Calculated properties

compound & symmetry & method & mean atomic volume [Å3/atom] & experiment \\
\hline
CuGa$_2$Te$_4$ & P-42m & r²SCAN & 29.5 & - \\
YbBr2 & Pbcn & r²SCAN & 32.6 & YbBr2 (Pnnm): volume = 33.46 Å³/atom (diffraction) \\
perovskite manganese metastannate & Pnma & r2SCAN+U & 11.5 & MnSnO3 (R-3): volume = 12.02 Å³/atom (diffraction) \\
Ge$_2$MnTi$_8$ & Immm & r²SCAN & 15.9 & - \\